Measured properties

- SiO2 (P3121, Z = 3, diffraction): cell volume V (experimental) 113.6 Å³, or 12.62 Å³ per atom
- Ti3O5 (C2/m, Z = 4, diffraction): cell volume V (experimental) 349.9 Å³, or 10.93 Å³ per atom